DFT results

calcium copper oxychloride [I4/mmm] | DFT (r2SCAN) | Neel temperature 235 K | mean field temperature 458 K | Curie Weiss temperature -269 K | magnon bandwidth 517 meV | fastest magnon speed 170 km/s; vs experiment: Néel temperature = 247 K (by neutron diffraction, on a single crystal), highest magnon energy = 320 meV (at 15 K, by resonant inelastic x-ray scattering, on a single crystal)